Formula; Space group; Method; Mean atomic volume [Å3/atom]; measured
In2SbBi; P-4m2, #115; PET-MAD-S 1.6+D3(BJ) (machine-learned potential); 36; -
Magnéli phase V5O9; P-1; revPBE; 10; volume = 9.99 Å³/atom (diffraction)